Calculated properties

PBEsol gives tetragonal Ti2CuGa in I4/mmm, #139 a lowest Γ-point phonon frequency excluding acoustic modes (imaginary reported as negative) of 144.8 cm⁻¹, a ρ_ph(300 K) in the ab plane of 19.49 micro-ohm cm, a c-axis electron-phonon resistivity at room temperature of 32.69 micro-ohm cm, an electron-phonon coupling constant λ of 0.434 and an electronic mean free path ℓ at room temperature of 3.765 nm.

r2SCAN gives monoclinic AuBrF in C2/m, #12 a net magnetization of 0.0 μ_B/atom.

r2SCAN predicts that tetragonal LaPd2Al2 in I4/mmm, #139 has a crystal density of 6.79 g cm⁻³, a decomposition energy ΔE_d (compound minus competing phases) of 21 meV/atom, a cohesive energy E_c of 4.73 eV per atom and a density of states at the Fermi level of 0.70 per eV per atom.

Our DFT code (PBEsol) gives Si: the Si(001) surface with 1 B, 2 Cl and 3 Si added, structure 3669cd an energy difference ΔE with respect to the starting configuration of -0.31 eV.

rSCAN predicts that rhombohedral NaScSe2 in R-3m, #166 has a directional harmonic mean hole mass ⟨1/m_h*⟩⁻¹ of 0.397 mₑ.

r2SCAN gives tetragonal ThReBN in P4/nmm, #129 (remark: the magnetic order is undecided) a net magnetization of 0.1 μ_B/atom.

r2SCAN predicts that Zr3Ir in Pm-3n has a crystal density of 9.80 g cm⁻³, a decomposition energy ΔE_d (compound minus competing phases) of 106 meV/atom, a cohesive energy E_c of 6.52 eV per atom and a density of states at the Fermi level of 1.20 per eV per atom.

r2SCAN gives cubic LiPtSb in F-43m, #216 a planar-surface α_s of 23 %, a plasmonic quality factor −ε_1/ε_2 at 633 nm of 3.37, a reflectance R at λ = 633 nm of 86 % and a daylight transmittance at a film thickness of 10 nm of 62 %.

r2SCAN+U gives monoclinic MnV4O5 in C2/m, #12 a crystal density of 5.52 g cm⁻³ and a decomposition energy ΔE_d (compound minus competing phases) of 30 meV/atom.

PET-MAD-S 1.6 (machine-learned potential) gives orthorhombic SnGe3O8 in Cmmm, #65 (ε_[001] = -3%, uniaxial) a strain energy per atom of 12.31 meV/atom and a tension-positive uniaxial stress of -13.45 GPa.

r2SCAN gives hexagonal YbMgSn in P-62m, #189 a ΔH_f of -0.6 eV per atom.

PBEsol gives zinc-blende AlP in F-43m (at 1.5 GPa) a lattice thermal conductivity at room temperature, averaged over x, y and z of 88.05 W/m·K and a direction-averaged lattice contribution to the thermal conductivity at room temperature with every element isotopically pure of 88.05 W/m·K. Experimentally, AlP (zincblende, F-43m) at ambient pressure has a thermal conductivity of 90 W/(m K) (298 K).

MACE-MPA-0 (machine-learned potential) gives cubic RuRhAgTi in F-43m, #216 a Hill-averaged shear modulus G_H of 30.44 GPa, an aggregate Young's modulus Y (VRH) of 85.98 GPa, an elastic tensor component C11 of 195.0 GPa, an elastic tensor component C12 of 147.6 GPa, an elastic tensor component C44 of 36.02 GPa and a Poisson's ratio from the Hill-averaged bulk and shear moduli of 0.412.

PBE predicts that hexagonal Hf3Ir2PdAl3 in P-62m, #189 has a ΔH_f of -0.9 eV per atom.

r2SCAN gives tetragonal CsLiCaS2 in I-4m2, #119 an average volume per atom of 29 Å³ per atom.

r2SCAN gives tetragonal SrRu2P2 in I4/mmm, #139 an average volume per atom of 18 Å³ per atom.

r2SCAN predicts that CePtGe in Amm2 has a calculated bandgap energy of 0.0 eV.

r2SCAN gives rhombohedral LiSbS2 in R-3, #148 an average volume per atom of 22 Å³ per atom.

HSE06 gives hexagonal cadmium fluoride (CdF2) in P6_3/mmc, #194 an average volume per atom of 12 Å³ per atom. As measured, CdF2 (Fm-3m) has a volume of 13.03 Å³/atom (diffraction).

PBEsol gives TiMoAl2 in I4/mmm a crystal density of 5.407 g cm⁻³, a mean nearest-neighbor separation of 2.718 Å, a lattice parameter a of 3.844 Å, a c-axis lattice parameter of 8.222 Å and a ⟨d_NN⟩ (Mo site, 12-fold coordination) of 2.782 Å.

r2SCAN+rVV10 gives Na3MoO3N in Cm a crystal density of 3.02 g cm⁻³, a decomposition energy ΔE_d (compound minus competing phases) of 20 meV/atom and a cohesive energy E_c of 4.55 eV per atom.

HSE06 predicts that RaSc2Se4 in Pnma has a calculated minimum direct band gap of 1.83 eV.

r2SCAN predicts that hexagonal Li5AuN2 in P6/mmm, #191 has an average volume per atom of 11 Å³ per atom.

r2SCAN+rVV10 predicts that rhombohedral Cs2Ba(CO3)2 in R-3m, #166 has an average volume per atom of 18 Å³ per atom.

r2SCAN predicts that tetragonal chromium tetrafluoride (CrF4) in P4_12_12, #92 has a crystal density of 3.59 g cm⁻³ and a cohesive energy E_c of 4.10 eV per atom. In the lab, CrF4 (amorphous) shows a density of 2.89 g/cm³.

r2SCAN gives tetragonal CsCaCuC4 in I-4m2, #119 a crystal density of 2.74 g cm⁻³, a decomposition energy ΔE_d (compound minus competing phases) of 406 meV/atom and a cohesive energy E_c of 5.03 eV per atom.

r2SCAN+rVV10 gives antifluorite potassium selenide a crystal density of 2.35 g cm⁻³ and a cohesive energy E_c of 2.81 eV per atom. Experiment gives K2Se (Fm-3m) a density of 2.29 g/cm³ and a cohesive energy of 175 kcal/mol (298 K).

r2SCAN, of the electrons alone, at long wavelengths predicts that rhombohedral silver indium sulfide (AgInS2) in R-3m, #166 has an index of refraction of 3.073 and a birefringence δ of 0.008. Experimentally, AgInS2 (chalcopyrite, I-42d) has a refractive index of 2.5.

r2SCAN gives CsCl-type MnZn a crystal density of 7.09 g cm⁻³, a cohesive energy E_c of 2.46 eV per atom and a density of states at the Fermi level of 0.38 per eV per atom.

rSCAN predicts that cubic rubidium sulfide (remark: doubtful) has a directional harmonic mean hole mass ⟨1/m_h*⟩⁻¹ of 2.807 mₑ.

VASP (PBEsol with hybrid band edges) predicts that lithium-doped ZnO with a dopant concentration of 10^18 cm⁻³, grown at 700 °C with anion share 0.8 and a hydrogen partial pressure of 10^0 bar (remark: hydrogen from H2 or its compound with the anion, whichever gives it the lower chemical potential) has an acceptor level above the valence band maximum of 0.400 eV.

PBEsol predicts that cubic RuRhAl2 in Fm-3m, #225 has an intrinsic resistivity at 300 K of 3 micro-ohm cm.